Computed values

r²SCAN+rVV10 with HSE06 band edges run on SiSeS (space group Cmmm), substitutional Al impurity at the Si site (remark: further charges may be stable) finished: transition level above valence band (0/-1) = 1.09 eV, transition level below conduction band (0/-1) = 1.95 eV
HSE06 run on orthorhombic calcium hydride, substitutional Na impurity at the Ca site finished: transition level above valence band (+1/-1) = 1.46 eV, transition level below conduction band (+1/-1) = 2.60 eV
r2SCAN run on scandium hafnium zirconium oxide (Sc2HfZrO) (space group P4/mmm) finished: field gradient Vzz (Sc) = 1.95 ×10²¹ V/m², field gradient's asymmetry (Sc) = 0.92, quadrupole coupling size (Sc) = 10.4 MHz, highest NQR line (Sc) = 2.02 MHz, field gradient Vzz (Hf) = -4.53 ×10²¹ V/m², field gradient's asymmetry (Hf) = 0.00
r2SCAN run on amorphous Si2N2O, Cu on Si's site, mean over sites, Fermi level at the valence band's top, against fcc Cu and Si (remark: the same calculation in HSE06 failed its lab check in oxides; a learned potential made the glass) finished: formation energy (charge 0) = 7.16 eV, formation energy (charge -1) = 7.59 eV, formation energy (charge -2) = 9.35 eV
r2SCAN run on intermetallic Ca2PtAu3Sn4 (space group P-4m2) finished: absorption of a small sphere in water (400 to 700 nm) = 22 μm²/μm³, absorption of a small sphere in water (700 to 1350 nm) = 6.0 μm²/μm³
r2SCAN run on intermetallic Cu2Au3 (space group I4/mmm) finished: absorption of a small sphere in water (400 to 700 nm) = 29 μm²/μm³, absorption of a small sphere in water (700 to 1350 nm) = 1.4 μm²/μm³
r²SCAN+rVV10 run on InICl2 (space group P-1) finished: quadrupole coupling size (I) = 791 MHz, highest NQR line (I) = 232 MHz
r2SCAN run on brownmillerite FeMnCa2O5 finished: Neel temperature = 429 K, mean field temperature = 782 K, Curie Weiss temperature = -768 K, magnon bandwidth = 106 meV, fastest magnon speed = 38 km/s, slowest magnon speed = 16 km/s; vs expt.: Néel temperature = 407 K (brownmillerite, approximate; short-range order persists to 500 K)
r²SCAN+U run on dittmarite-type KNiPO4·H2O, (1 0 0) facet, terminated by O over H, from the bulk band edges finished: surface electron affinity = 2.11 eV
r2SCAN run on BiIrS (space group Pca21) finished: r2SCAN gap without the coupling = 0.83 eV
r2SCAN run on calcium iron tantalum nitride (Ca2Fe2TaN5) (space group P-42_1m) finished: density = 4.86 g/cm³, energy above competing phases = 158 meV/atom, cohesive energy = 5.33 eV/atom
HSE06+SOC run on NaYTiO4 (space group Pbcm), holes finished: Seebeck coefficient at 900 K (doping 1e+18 per cm³) = 775 μV/K, Seebeck coefficient at 900 K (doping 1e+19 per cm³) = 577 μV/K, Seebeck coefficient at 900 K (doping 1e+20 per cm³) = 382 μV/K, Seebeck coefficient at 900 K (doping 1e+21 per cm³) = 212 μV/K
HSE06+SOC run on MgS1−xTex (x = 0.125)/Ge heterostructure (substrate: GaAs(110)) (remark: this method failed a lab check: barrier for electrons) finished: electron barrier from the first layer into the second = -0.453 eV
r2SCAN run on lanthanum oxyorthosilicate (space group P2_1/c) finished: rms displacement along one axis at 298 K (La) = 0.073 Å, rms displacement along one axis at 298 K (Si) = 0.070 Å, rms displacement along one axis at 298 K (O) = 0.093 Å
HSE06+SOC run on InSiP3 (space group Pnma), mobile electrons finished: Seebeck coefficient at 300 K (doping 1e+18 per cm³) = -466 μV/K, Seebeck coefficient at 300 K (doping 1e+19 per cm³) = -275 μV/K, Seebeck coefficient at 300 K (doping 1e+20 per cm³) = -128 μV/K, Seebeck coefficient at 300 K (doping 1e+21 per cm³) = -39 μV/K
r²SCAN with HSE06 band edges run on HfGe2 deposited on CdZnTe2(001) (remark: this method failed a lab check: a barrier's change between two contacts on one III–V crystal; this method failed a lab check: a barrier's change between two nitrides or other such compounds on Si or Ge) finished: electron barrier = 0.39 eV, hole barrier = 1.09 eV
HSE06 run on α-quartz silica (space group P3_221), pair made of a Cu interstitial and a substitutional Hf impurity at the Si site (remark: the host may rearrange around Hf_Si–Cu_i(-1)) finished: metastable transition level above valence band (0/-1) = 4.96 eV, metastable transition level below conduction band (0/-1) = 2.82 eV
r²SCAN+U shifted to the HSE06 gap run on lutetium manganese oxide (LuMn2O5) (space group Pbam) finished: refractive index at long wavelengths = 2.28, electronic permittivity = 5.21, refractive index at 589 nm = 2.38, birefringence at long wavelengths = 0.176, birefringence at 589 nm = 0.192, Abbe number = 17
PBEsol run on potassium sodium magnesium phosphide (KNaMg2P2) (space group P4mm), neutral Na antisite on the Mg site, 24-atom simulation cell, with respect to the elemental phases finished: formation energy = 1.83 eV
r2SCAN run on sodium iridium oxide (Na5IrO6) (space group C2/m) finished: mean spins with what they induce (Ir) = 1.98 μB
r²SCAN+rVV10 with HSE06 band edges run on cubic ZnS(110)/monoclinic Y2MoO6(100) interface finished: valence offset (film less substrate) = 1.01 eV, conduction offset (film less substrate) = 1.08 eV
HSEsol run on rutile hafnium oxide finished: computed smallest direct gap = 5.497 eV; vs expt.: HfO2 (monoclinic, P21/c): smallest direct gap = 5.61 eV (powder, 300 K, diffuse reflectance)
r2SCAN run on intermetallic VWIrPt (space group Pmmm) (remark: metallic, and in good metals electrons carry most of the heat) finished: electronic thermal conductivity by Wiedemann Franz at 300 K = 64 W/(m K), bulk over shear modulus = 1.77, longitudinal sound speed = 5.54 km/s, transverse sound speed = 3.14 km/s, mean sound speed = 3.50 km/s, Debye temperature = 428 K, minimum lattice thermal conductivity = 1.1 W/(m K)
r²SCAN+rVV10 run on aluminum selenide (space group Cc) finished: hole mass (at 8° from the normal to the ab plane) = 0.67 m_e, hole mass (at 8° from a) = 5.1 m_e, hole mass (along b) = 8.2 m_e